Calculated properties

ZrTiAs (I4/mmm) was studied in r²SCAN, where its total e–ph coupling constant equals 0.21, its proportion of the total e-ph coupling strength λ carried by the three lowest-lying branches equals 21 %, its superconducting critical temperature T_c equals 0.00 K, its superconducting Tc from anisotropic theory equals 0.00 K, its phonon-enhanced Sommerfeld coefficient equals 3.7 mJ/(K² mol of formula units) and its DOS at E_F summed over both spin channels equals 0.43 per eV per atom.
W2Co21B6 (Fm-3m) was studied in GGA-PBEsol, where its minority-spin electron-phonon coupling constant λ equals 0.45 and its minority-spin transport electron-phonon coupling constant equals 0.45.
LaRuGe₃ (I4mm) was studied in r²SCAN, where its total e–ph coupling constant equals 0.37, its proportion of the total e-ph coupling strength λ carried by the three lowest-lying branches equals 23 %, its superconducting critical temperature T_c equals 0.15 K, its superconducting Tc from anisotropic theory equals 0.18 K, its McMillan superconducting critical temperature equals 0.18 K and its Allen–Dynes T_c equals 0.18 K.
Within r²SCAN, tungsten aluminium boride (Cmcm) is found to have a total e–ph coupling constant of 0.25, a proportion of the total e-ph coupling strength λ carried by the three lowest-lying branches of 37 %, a superconducting critical temperature T_c of 0.00 K, a superconducting Tc from anisotropic theory of 0.00 K, a phonon-enhanced Sommerfeld coefficient of 1.6 mJ/(K² mol of formula units) and a DOS at E_F summed over both spin channels of 0.18 per eV per atom.
HfGeS (P4/nmm) was studied in PBEsol + SOC, where its total e–ph coupling constant equals 0.17, its proportion of the total e-ph coupling strength λ carried by the three lowest-lying branches equals 23 %, its superconducting critical temperature T_c equals 0.00 K, its superconducting Tc from anisotropic theory equals 0.00 K, its phonon-enhanced Sommerfeld coefficient equals 1.4 mJ/(K² mol of formula units) and its DOS at E_F summed over both spin channels equals 0.17 per eV per atom.
Within r²SCAN, hexagonal ScRuSi is found to have a total e–ph coupling constant of 0.35, a proportion of the total e-ph coupling strength λ carried by the three lowest-lying branches of 14 %, a superconducting critical temperature T_c of 0.14 K, a superconducting Tc from anisotropic theory of 0.16 K, a McMillan superconducting critical temperature of 0.16 K and an Allen–Dynes T_c of 0.16 K. When ScRuSi (Pnma) is measured, the superconducting temperature is 2.35 K (with a transition spread from 2.0 to 2.9 K, from the heat capacity's jump, on a polycrystal).
Hf₂GaSb₃ (P4̄m2) was studied in PBEsol + SOC, where its total e–ph coupling constant equals 0.42, its proportion of the total e-ph coupling strength λ carried by the three lowest-lying branches equals 22 %, its superconducting critical temperature T_c equals 0.39 K, its superconducting Tc from anisotropic theory equals 0.43 K, its McMillan superconducting critical temperature equals 0.44 K and its Allen–Dynes T_c equals 0.45 K.
LaPdTl (P6̄2m) was studied in PBEsol + SOC, where its total e–ph coupling constant equals 0.56, its proportion of the total e-ph coupling strength λ carried by the three lowest-lying branches equals 24 %, its superconducting critical temperature T_c equals 1.1 K, its superconducting Tc from anisotropic theory equals 1.1 K, its McMillan superconducting critical temperature equals 1.2 K and its Allen–Dynes T_c equals 1.2 K.
Within GGA-PBEsol, MnPd2Au (P4/mmm) is found to have a minority-spin electron-phonon coupling constant λ of 0.10 and a minority-spin transport electron-phonon coupling constant of 0.10.
YHf₂N₃ (P3̄m1) was studied in PBEsol + SOC, where its total e–ph coupling constant equals 0.53, its proportion of the total e-ph coupling strength λ carried by the three lowest-lying branches equals 18 %, its superconducting critical temperature T_c equals 2.8 K, its superconducting Tc from anisotropic theory equals 2.9 K, its McMillan superconducting critical temperature equals 3.3 K and its Allen–Dynes T_c equals 3.4 K.
Nb₃Si₂ (P4/mbm) was studied in r²SCAN, where its total e–ph coupling constant equals 0.67, its proportion of the total e-ph coupling strength λ carried by the three lowest-lying branches equals 26 %, its superconducting critical temperature T_c equals 5.1 K, its superconducting Tc from anisotropic theory equals 5.3 K, its McMillan superconducting critical temperature equals 5.5 K and its Allen–Dynes T_c equals 5.6 K.
Within r²SCAN, LaZn₂ (Imma) is found to have a total e–ph coupling constant of 0.99, a proportion of the total e-ph coupling strength λ carried by the three lowest-lying branches of 43 %, a superconducting critical temperature T_c of 6.1 K, a superconducting Tc from anisotropic theory of 6.2 K, a McMillan superconducting critical temperature of 6.2 K and an Allen–Dynes T_c of 6.6 K.
lithium superoxide (Immm) was studied in r²SCAN, where its total e–ph coupling constant equals 0.61, its proportion of the total e-ph coupling strength λ carried by the three lowest-lying branches equals 58 %, its superconducting critical temperature T_c equals 3.8 K, its superconducting Tc from anisotropic theory equals 13 K, its McMillan superconducting critical temperature equals 4.1 K and its Allen–Dynes T_c equals 4.2 K.
Within r²SCAN, Pd5SnP (P4/mmm) is found to have a total e–ph coupling constant of 0.36, a proportion of the total e-ph coupling strength λ carried by the three lowest-lying branches of 39 %, a superconducting critical temperature T_c of 0.00 K, a superconducting Tc from anisotropic theory of 0.18 K, a phonon-enhanced Sommerfeld coefficient of 9.8 mJ/(K² mol of formula units) and a DOS at E_F summed over both spin channels of 0.43 per eV per atom.
CuAl2-type AgIn₂ was studied in r²SCAN, where its total e–ph coupling constant equals 0.80, its proportion of the total e-ph coupling strength λ carried by the three lowest-lying branches equals 32 %, its superconducting critical temperature T_c equals 2.8 K, its superconducting Tc from anisotropic theory equals 2.9 K, its McMillan superconducting critical temperature equals 3.0 K and its Allen–Dynes T_c equals 3.1 K. Experiment gives it a superconducting temperature of 2.46 K (Al2Cu type).
Y₄Ru₃Zn (P4/mmm) was studied in r²SCAN, where its total e–ph coupling constant equals 0.23, its proportion of the total e-ph coupling strength λ carried by the three lowest-lying branches equals 22 %, its superconducting critical temperature T_c equals 0.00 K, its superconducting Tc from anisotropic theory equals 0.00 K, its phonon-enhanced Sommerfeld coefficient equals 12 mJ/(K² mol of formula units) and its DOS at E_F summed over both spin channels equals 0.52 per eV per atom.